Calculated properties

- orthorhombic YZrF₇ [Imma]: GGA-PBE formation energy -3.83 eV per atom
- Ba4AlSi3 [C2/m]: r²SCAN formation energy -0.47 eV per atom
- monoclinic Ca₂LaNbN₄ [Cm]: r²SCAN formation energy -1.27 eV per atom
- rhombohedral CaMgGaP₂ [R3̄m]: r²SCAN+rVV10 formation energy -0.93 eV per atom
- rhombohedral TaNS [R3̄m]: r²SCAN formation energy -1.23 eV per atom
- rhombohedral Al₁₅AsO₂₄ [R3]: r²SCAN formation energy -3.11 eV per atom
- TiHfCN [P4/mmm]: GGA-PBEsol formation energy -1.49 eV per atom
- trigonal HfBF [P3̄m1]: r²SCAN+rVV10 formation energy -2.09 eV per atom
- monoclinic BaBiTeS₂ [Pm]: r²SCAN+rVV10 formation energy -1.14 eV per atom
- hexagonal NaBaPdH₃ [P6₃/mmc]: r²SCAN formation energy -0.51 eV per atom
- ThSbN [Cmcm]: r²SCAN formation energy -1.39 eV per atom
- B2 ScRu: PET-OMat-S (machine-learned potential) formation energy -0.50 eV per atom [lab value: formation enthalpy -89 kJ/mol (by direct synthesis calorimetry)]
- trigonal V₂O₅ [P3̄m1], spin polarisation off: r²SCAN formation energy -2.42 eV per atom [lab value: V2O5 (Pmmn): formation enthalpy -373 kcal/mol (298 K)]
- orthorhombic Cs₂NiO₃ [Cmcm]: r²SCAN+U formation energy -1.10 eV per atom
- trigonal Rh₂IrPt [P3m1]: r²SCAN formation energy -0.01 eV per atom
- TaTiMo [P3m1]: AM05 formation energy -0.09 eV per atom
- hexagonal BaAuSi [P6₃/mmc]: r²SCAN formation energy -0.66 eV per atom
- trigonal Mg₃LuSc₂ [P3̄m1]: LDA formation energy -0.02 eV per atom
- Be2AlRh3 [P-3m1]: GGA-PBEsol formation energy -0.78 eV per atom
- Sb8Te9 [R-3m]: r²SCAN+rVV10 formation energy -0.12 eV per atom
- rhombohedral ZnIn₄P₄S [R3m]: r²SCAN+rVV10 formation energy -0.44 eV per atom
- trigonal Sn₂(BO₃)I [P321]: r²SCAN+rVV10 formation energy -1.64 eV per atom
- BaAg4Te3 [R-3m]: r²SCAN+rVV10 formation energy -0.56 eV per atom
- tetragonal AcGeS [P4/nmm]: r²SCAN+rVV10 formation energy -1.53 eV per atom